First-principles data

1. tetragonal La2Ni4AgSn3 (space group P-4m2): DFT (r2SCAN) average net Bader charge per La atom 1.56 e, average net Bader charge per Ni atom -0.52 e, average net Bader charge per Ag atom -0.39 e, average net Bader charge per Sn atom -0.22 e
2. cubic CuRh2O4: r2SCAN+U NN Cu–O separation 2.03 Å, NN Rh–O separation 2.03 Å
3. Rb2BiHBr6 (space group Cm): r2SCAN shifted to the HSE06 gap + SOC long-wavelength index of refraction 2.00, high-frequency dielectric constant ε∞ 4.00, 589 nm refractive index 2.12, Δn(λ → ∞) 0.168, birefringence at 589 nm 0.208, νd 9.9
4. tetragonal Sc3HfCu2 (space group P4/mmm): hybrid DFT (HSE06) average volume per atom 19.5 Å³/atom
5. tetragonal RbCaH2F (space group P4/mmm), +1.6% uniaxial strain along [100]: DFT (PBEsol) average volume per atom 17.9 Å³/atom
6. α-Mg4B2S6O25: DFT (r2SCAN) average volume of magnesium atoms by Bader partitioning 4.7 Å3, average volume of boron atoms by Bader partitioning 1.1 Å3, average volume of sulfur atoms by Bader partitioning 3.3 Å3, average volume of oxygen atoms by Bader partitioning 15.1 Å3
7. rhombohedral ordered In0.125Ga0.875As (space group R3m), on the lattice of InGa7P8: hybrid DFT (HSE06) calculated lowest direct bandgap 1.567 eV
8. monoclinic V2W2Al (space group C2/m): DFT (r2SCAN) modulus of rigidity 102 GPa, Young's modulus of elasticity 262 GPa, Poisson ratio 0.28, ρ_calc 11.2 g/cm3, bulk modulus 201 GPa, universal anisotropy index A^U 0.36
9. monoclinic AgCuSiTe3 (space group Cc): hybrid DFT (HSE06) calculated min. direct gap 0.98 eV
10. triclinic RbAsTe2 (space group P1): r2SCAN+rVV10 energy above the hull (EAH) 66 meV per atom, cohesive energy (E_coh) 2.71 eV atom⁻¹, ρ_calc 4.62 g/cm3, E_form (SOC) -0.484 eV atom⁻¹
11. orthorhombic LaZn3As3 (space group Pnma), missing As atom, site 4c at 0.14 0.25 0.57: DD-RSH-CAM (remark: further charges may be stable) (0/+) defect level above the top of the valence band 0.32 eV, (0/+) defect level below the bottom of the conduction band 0.00 eV
12. RhTe (space group P21/c): DFT (r2SCAN) average volume per atom 20.4 Å³/atom; vs experiment: RhTe (P63/mmc): volume 19.51 Å³/atom (diffraction)